DFT results

AlBAs2 in R3m, at 10 GPa by TPSS => atomic volume 16.9 Å^3/atom
zinc-blende GaP in F-43m, cubic, +1.5% isotropic strain within the (001) plane by PBE+rVV10L => atomic volume 20.9 Å^3/atom; vs measured: unstrained GaP (F-43m): volume 20.24 Å³/atom (diffraction)
fcc Au by PET-OMat-S (machine-learned potential) => atomic volume 17.9 Å^3/atom; vs measured: volume 16.96 Å³/atom (diffraction)
Sc3Pd2Bi3 in P3m1 by r²SCAN+rVV10 => atomic volume 23.7 Å^3/atom
VPtTe4 in P2/m, at 4 GPa by DFT (PBEsol) => atomic volume 23.2 Å^3/atom
Ba6La2Au3 in R-3m by DFT (PBEsol) => atomic volume 45.1 Å^3/atom
Be2LaH7 in Cm, monoclinic by DFT (PBEsol) => atomic volume 8.3 Å^3/atom
Mo4NbHf in C2/m, monoclinic by r2SCAN meta-GGA => atomic volume 16.8 Å^3/atom
ZB GaAs, pressurized to 4 GPa by DFT-LDA => atomic volume 21.3 Å^3/atom; vs measured: GaAs (F-43m) at ambient pressure: volume 22.59 Å³/atom (diffraction)
B2 RuSi by r2SCAN meta-GGA => atomic volume 12.4 Å^3/atom
C14 SrMg2 in P63/mmc by DFT-LDA => atomic volume 29.1 Å^3/atom; vs measured: volume 31.40 Å³/atom (diffraction)
Be5Rh3Si in Amm2, orthorhombic by r2SCAN meta-GGA => atomic volume 10.5 Å^3/atom
orthorhombic perovskite GaSmO3 by DFT (PBE) => atomic volume 11.8 Å^3/atom
W in Im-3m, cubic, +2% isotropic strain within the (111) plane by MACE-MPA-0 (machine-learned potential) => atomic volume 16.4 Å^3/atom; vs measured: unstrained W (Im-3m): volume 15.85 Å³/atom (298 K, diffraction)
rock-salt HfN in Fm-3m, at 20 GPa by DFT (PBEsol) => atomic volume 10.7 Å^3/atom; vs measured: HfN (Fm-3m) at ambient pressure: volume 11.53 Å³/atom (diffraction)
elpasolite LaLiCs2Cl6 by DFT (PBEsol) => atomic volume 29.7 Å^3/atom
CrTlCl3 in C2/c, monoclinic by r²SCAN+U+rVV10 => atomic volume 25.1 Å^3/atom
OsLa5S3Cl in Cm, monoclinic, ISPIN = 1 by r2SCAN meta-GGA => atomic volume 26.6 Å^3/atom
Zn4TeSeS2 in P-4m2, 3 + 3 superlattice by Stillinger-Weber (force field) => atomic volume 23.0 Å^3/atom
CaSrNF in R3m, rhombohedral by r²SCAN+rVV10 => atomic volume 16.8 Å^3/atom
LaGeSbO6 in P312 by HSE06 hybrid DFT => atomic volume 13.2 Å^3/atom
MnSrP2 in P2_1/m, monoclinic by r2SCAN meta-GGA => atomic volume 21.6 Å^3/atom
Al3NiPtRh in P4mm, tetragonal by DFT (PBEsol) => atomic volume 13.1 Å^3/atom
U5CN3 in R3m, rhombohedral by r2SCAN meta-GGA => atomic volume 15.6 Å^3/atom